compound; symmetry; system; method; remark; result; expt.
monoclinic Sr7PdGa16Te16Se16; C2, #5; -; HSEsol; -; ΔEf -1.0 eV atom⁻¹; -
tetragonal Co2B (dicobalt boride); I4/mcm, #140; aluminum dissolved at low concentration; r²SCAN; "it replaces Co; with a chemical potential of 0.0 eV for the replaced atom"; solution energy relative to the elemental solute -0.53 eV; -
orthorhombic Zn2TaN3; Cmc2_1, #36; Ta-on-Zn antisite defect, in equilibrium with the host's decomposition products; r2SCAN with HSE06 band edges; -; "defect formation energy at the valence band maximum (q = +3) -3.70 eV; defect formation energy at the valence band maximum (q = +2) -1.72 eV; defect formation energy at the valence band maximum (q = +1) 0.33 eV; defect formation energy at the valence band maximum (q = 0) 3.38 eV; defect formation energy at the valence band maximum (q = -1) 6.74 eV"; -
K4Na2Si6O15; C2/c; interstitial H, in the growth that favours it most; r2SCAN with HSE06 band edges; -; "defect formation energy at the valence band maximum (q = +1) -2.37 eV; defect formation energy at the valence band maximum (q = 0) 2.96 eV; defect formation energy at the valence band maximum (q = -1) 6.36 eV"; -
orthorhombic Ba2PtAg; Amm2, #38; -; r²SCAN; -; "real relative permittivity (n² − k²) at 633 nm -0.23; ε″(633 nm) 11"; -
Ag2In2SeS3; C2; at 300 K; r2SCAN+rVV10; -; "lattice thermal conductivity κL in the a direction 0.60 W/mK; lattice thermal conductivity κl in the b direction 0.45 W/mK; lattice thermal conductivity κl in the c direction 0.55 W/mK"; -
orthorhombic Cu2HfGe; Cmcm, #63; -; r²SCAN; -; ⟨ε2^inter⟩ (800–2500 nm) 25; -
tetragonal ordered FeGa0.25Al0.75 (211) surface; I4/mmm, #139; -; r²SCAN; -; surface formation energy 1.9 J/m2; -
beta-Ca2SiO4; P21/c; Al on Si's site; r2SCAN with HSE06 band edges; -; "number of unpaired electrons (q = 0) 1; number of unpaired electrons (q = -1) 0.00"; -
monoclinic IrTe3; P2_1/c, #14; -; r2SCAN+rVV10; -; ΔEf -0.3 eV atom⁻¹; -
tetragonal Sr2Ir3CuSn4; P-4m2, #115; -; r²SCAN; -; "color coordinate L* 78; color coordinate a* 1; CIELAB yellow-blue coordinate b* 5; colour coordinate C* (CIELAB) 5"; -
monoclinic AgB2AsO6; C2/c, #15; -; r2SCAN+rVV10; -; bulk modulus 45 GPa; -
cubic GaV4S8; F-43m, #216; -; r2SCAN + SOC; -; orbital moment of V for a-axis magnetisation -0.012 Bohr magnetons; -
tetragonal ScNbO4 (scandium niobate); I4_1/a, #88; -; r²SCAN; -; "electronic part of the relative permittivity (εel) 5.17; ionic dielectric constant ε_ion 27.5; optical index n 2.27; birefringence 0.130; optical reflectivity at photon energies below Eg 0.151; electronic polarizability αe 9.10 Å³ per formula unit"; -
Ta (110)–ZrO2 (110) (polar orthorhombic hafnia type) interface; -; -; r2SCAN+rVV10; this method failed a lab check: a work of adhesion's change between two substrates; "work of separation 2.37 J/m2; adhesion energy Wad (capped at twice the metal's surface energy) 2.37 J/m2; θc 100 deg"; -
monoclinic Ni8Ge2As; C2/m, #12; -; r²SCAN; -; "color coordinate L* 78; color coordinate a* 0.00; CIELAB yellow-blue coordinate b* 9; colour coordinate C* (CIELAB) 9"; -
L12 VCo3; -; -; r²SCAN; -; "root-mean-square displacement of V along one axis at 298 K 0.071 Å; root-mean-square displacement of Co along one axis at 298 K 0.067 Å"; -
double perovskite Ca2MnReO6; -; -; r2SCAN+U; -; "first-neighbor distance r(Re–O) 1.88 Å; first-neighbor distance r(Mn–O) 2.11 Å; first-neighbor distance r(Ca–O) 2.31 Å"; -
tetragonal ordered SrAg2Sb0.5As1.5; P-4m2, #115; -; r²SCAN; -; maximum ρλ over the transport axes 207 ×10⁻¹⁶ Ω m²; -
rhombohedral Ba2PCl; R-3m, #166; -; r2SCAN + SOC; The undoped crystal's own electrons and holes change the coefficient by 10 μV/K or more up to 10¹⁸ per cm³ at 900 K, and the second set's often at heavier doping and lower temperature too. Those values hang on the gap, and on giving electrons and holes the same relaxation time. r2SCAN usually makes a gap too narrow. HSE06 gives these bands a gap of 1.81 eV; equilibrium electron-hole pair density of the undoped crystal at 900 K 1.3e+17 per cm³; -
SnBrCl; Pnma; (100) surface, ending in Cl over Sn; r2SCAN+rVV10; -; outward relaxation of surface Cl atoms relative to the slab center 0.07 Å; -
tetragonal NbWMo; I4mm, #107; -; r²SCAN; -; "400–700 nm absorption cross section per volume of a sphere in water in the small-particle limit 10 μm²/μm³; 700–1350 nm absorption cross section per volume of a sphere in water in the small-particle limit 3.9 μm²/μm³"; -
rhombohedral ZnIn2SnO6; R3, #146; -; r²SCAN; -; "formation energy relative to the convex hull 40 meV/atom; cohesive energy per atom 4.43 eV atom⁻¹; crystallographic density Dx 7.02 g cm⁻³; energy of formation including the spin-orbit interaction -1.769 eV atom⁻¹"; -
trigonal In5GaAs2Sb4; P3m1, #156; -; PBEsol; -; "isotropic shear modulus μ (Hill approximation) 22.33 GPa; VRH Young's modulus 57.73 GPa; C11 79.79 GPa; C12 30.49 GPa; C13 26.80 GPa; C33 90.54 GPa"; -
Y6W0.5Te0.5O12; R-3, #148; chemically disordered alloy; r²SCAN; -; ΔEf -3.5 eV atom⁻¹; -
trigonal Ag2Au9Al4; P-3m1, #164; -; r²SCAN; -; "imaginary part of the interband dielectric function at 0.5 eV 108; imaginary part of the interband dielectric function at 0.75 eV 71; imaginary part of the interband dielectric function at 1 eV 43; imaginary part of the interband dielectric function at 1.25 eV 26; imaginary part of the interband dielectric function at 1.5 eV 18; imaginary part of the interband dielectric function at 2 eV 9.9"; -
monoclinic KRh2Se4; P2/m, #10; -; r2SCAN+rVV10; -; ΔEf -0.7 eV atom⁻¹; -
cubic Ba2MgRhO6; Fm-3m, #225; -; HSE06; -; calculated Eg 1.0 eV; -
Zn2TiO4; Pbam; -; r²SCAN; -; mean atomic volume 11 Å³ per atom; Zn2TiO4 (P4322): volume 10.81 Å³/atom (diffraction)
rhombohedral MgCoO3 (0001) surface; R-3, #148; 18.0 Å thin film; HSE03; -; max. atomic spin moment ms 1.040 Bohr magnetons; -
triclinic La11V4O26 (010) surface; P-1, #2; outermost layer O, subsurface O and O; r²SCAN; -; V magnetic moment (topmost sites, within atomic spheres) 0.00 Bohr magnetons; -
perovskite SrHfS3; Pnma; Sr vacancy; r2SCAN with HSE06 band edges; further charges may be stable; "(+4/+2) transition level above the valence band 0.28 eV; (+4/+2) transition level below the conduction band 2.04 eV; (+2/−2) transition level above the valence band 0.83 eV; (+2/−2) transition level below the conduction band 1.49 eV"; -